Calculations on tetragonal Nb2CuAl (I4/mmm) with PBEsol+DMFT yield an electronic heat capacity coefficient γ of 5.496 mJ/(mol K²).
With DFT-PBEsol, we obtain for B1 indium monophosphide (InP) a mean linear thermal expansion coefficient at 300 K of 16.20 10⁻⁶/K, a mean Grüneisen parameter at 300 K of 2.105, a heat capacity at constant pressure at 300 K of 49.72 J/(mol K) and an entropy at 298.15 K of 74.20 J/(mol K). As measured, InP (F-43m) has a Grüneisen parameter of 0.6 (high-temperature value, thermal expansion) and a standard entropy of 59.8 J/(mol K) (298.15 K, evaluated compilation). As measured, InP (cubic, F-43m) has a heat capacity of 45.44 J/(mol K). As measured, InP (sphalerite, F-43m) has a linear thermal expansion coefficient of 4.6 10⁻⁶/K (300 K).
Calculations on YAg4Si2 (Cmmm) with DFT (r2SCAN) yield an energy above hull of 25 meV/atom, a cohesive energy of 3.84 eV/atom, a states at Fermi level of 0.29 per eV per atom, an unenhanced Sommerfeld coefficient of 4.76 mJ/(mol K²) and a density of 7.57 g/cm³.
With DFT (r2SCAN), we obtain for Sr3Co4Sn4 (I-43m) an energy above hull of 210 meV/atom, a cohesive energy of 3.64 eV/atom, a states at Fermi level of 0.47 per eV per atom, an unenhanced Sommerfeld coefficient of 12.1 mJ/(mol K²), a density of 6.35 g/cm³ and a formation energy with spin-orbit coupling of -0.245 eV/atom.
With DFT (r2SCAN), we obtain for tetragonal Y5Ag4Ga (P4/mmm) an energy above hull of 17 meV/atom, a cohesive energy of 3.89 eV/atom, a states at Fermi level of 0.58 per eV per atom, an unenhanced Sommerfeld coefficient of 13.6 mJ/(mol K²) and a density of 6.65 g/cm³.
With DFT (r2SCAN), we obtain for L12 TmTl3 an isochoric heat capacity (50 K) of 74.4 J/(mol K), an isochoric heat capacity (100 K) of 92.0 J/(mol K), an isochoric heat capacity (200 K) of 97.6 J/(mol K), an isochoric heat capacity (298 K) of 98.8 J/(mol K), an isochoric heat capacity (600 K) of 99.6 J/(mol K) and an isochoric heat capacity (1000 K) of 99.6 J/(mol K).
With PBEsol+DMFT, we obtain for cubic MgYNiCu (F-43m) an electronic heat capacity coefficient γ of 6.744 mJ/(mol K²).
With DFT (r2SCAN), we obtain for TiZn15 (P-6m2) an energy above hull of 44 meV/atom, a cohesive energy of 1.70 eV/atom, a states at Fermi level of 0.31 per eV per atom, an unenhanced Sommerfeld coefficient of 11.5 mJ/(mol K²) and a density of 7.43 g/cm³.
With DFT (r2SCAN), we obtain for Ce5SmN6 (C2/m) an energy above hull of 1 meV/atom, a states at Fermi level of 0.87 per eV per atom, an unenhanced Sommerfeld coefficient of 24.6 mJ/(mol K²), a density of 7.93 g/cm³ and a net moment without the 4f moments of Sm of 3.28 μB per formula unit.
Calculations on tetragonal NiAuSn (I4/mmm) with PBEsol+DMFT yield an electronic heat capacity coefficient γ of 6.201 mJ/(mol K²).
With DFT-PBEsol, we obtain for orthorhombic InAl2As3 (Imm2) a lowest optical phonon at the zone centre (negative if imaginary) of 64.74 cm⁻¹, a mean linear thermal expansion coefficient at 300 K of 4.288 10⁻⁶/K, a mean Grüneisen parameter at 300 K of 0.557, a heat capacity at constant pressure at 300 K of 136.32 J/(mol K) and an entropy at 298.15 K of 188.94 J/(mol K).
Calculations on D019 Fe3Ga (P6_3/mmc) (uniaxially strained by +0.8% along [0001]) with PBEsol+DMFT yield an electronic heat capacity coefficient γ of 82.20 mJ/(mol K²).
With DFT (r2SCAN), we obtain for V4Rh5 (I4/mmm) an energy above hull of 77 meV/atom, a cohesive energy of 5.46 eV/atom, a states at Fermi level of 0.84 per eV per atom, an unenhanced Sommerfeld coefficient of 17.73 mJ/(mol K²) and a density of 9.72 g/cm³.
With DFT (r2SCAN), we obtain for tetragonal SrMgIrGe2 (I-4m2) an energy above hull of 103 meV/atom, a cohesive energy of 4.20 eV/atom, a states at Fermi level of 0.62 per eV per atom, an unenhanced Sommerfeld coefficient of 7.35 mJ/(mol K²), a density of 7.39 g/cm³ and a formation energy with spin-orbit coupling of -0.517 eV/atom.
With DFT (r2SCAN), we obtain for rhombohedral In3O3N (R-3m) a vibrational entropy (50 K) of 11.2 J/(mol K), a vibrational entropy (100 K) of 39.9 J/(mol K), a vibrational entropy (200 K) of 100.8 J/(mol K), a vibrational entropy (298 K) of 151.2 J/(mol K), a vibrational entropy (600 K) of 259.0 J/(mol K) and a vibrational entropy (1000 K) of 344.4 J/(mol K).
With DFT (r2SCAN), we obtain for tetragonal MgRuSn (P4/nmm) an energy above hull of 0.0 meV/atom, a cohesive energy of 3.97 eV/atom, a states at Fermi level of 0.41 per eV per atom, an unenhanced Sommerfeld coefficient of 2.91 mJ/(mol K²), a density of 6.80 g/cm³ and a formation energy with spin-orbit coupling of -0.215 eV/atom.
With r²SCAN+U, we obtain for MgNi2O3 (Immm) a vibrational entropy (50 K) of 1.8 J/(mol K), a vibrational entropy (100 K) of 15.0 J/(mol K), a vibrational entropy (200 K) of 58.8 J/(mol K), a vibrational entropy (298 K) of 100.2 J/(mol K), a vibrational entropy (600 K) of 192.0 J/(mol K) and a vibrational entropy (1000 K) of 265.2 J/(mol K).
With r²SCAN+rVV10, we obtain for Ca2Co (C2/m) an energy above hull of 129 meV/atom, a cohesive energy of 3.01 eV/atom, a states at Fermi level of 0.76 per eV per atom, an unenhanced Sommerfeld coefficient of 5.34 mJ/(mol K²) and a density of 2.58 g/cm³.
With PBEsol+DMFT, we obtain for hexagonal SrRhP (P-6m2) an electronic heat capacity coefficient γ of 6.687 mJ/(mol K²).
Calculations on orthorhombic Mg2Pd3Al (Cmmm) with DFT (r2SCAN) yield an energy above hull of 0.0 meV/atom, a cohesive energy of 4.02 eV/atom, a states at Fermi level of 0.38 per eV per atom, an unenhanced Sommerfeld coefficient of 5.28 mJ/(mol K²) and a density of 7.19 g/cm³.
Calculations on triclinic PtNiGa (P-1) with PBEsol+DMFT yield an electronic heat capacity coefficient γ of 3.954 mJ/(mol K²).
With DFT (r2SCAN), we obtain for spinel copper thiochromite (CuCr2S4) a vibrational entropy (50 K) of 9.8 J/(mol K), a vibrational entropy (100 K) of 43.4 J/(mol K), a vibrational entropy (200 K) of 119.0 J/(mol K), a vibrational entropy (298 K) of 177.1 J/(mol K), a vibrational entropy (600 K) of 291.9 J/(mol K) and a vibrational entropy (1000 K) of 379.4 J/(mol K).
Calculations on a hexagonal VIrGa(10-10) slab (P-62m) (film thickness 18.6 Å) with PBEsol+DMFT (remark: doubtful: the result may owe much to the strain of another method's geometry) yield an electronic heat capacity coefficient γ of 7.236 mJ/(mol K²).
Calculations on tetragonal Ti2Co5AlB2 (P4/mbm) with DFT (r2SCAN) yield an energy above hull of 41 meV/atom, a cohesive energy of 5.43 eV/atom, a states at Fermi level of 0.41 per eV per atom, an unenhanced Sommerfeld coefficient of 9.6 mJ/(mol K²) and a density of 6.99 g/cm³.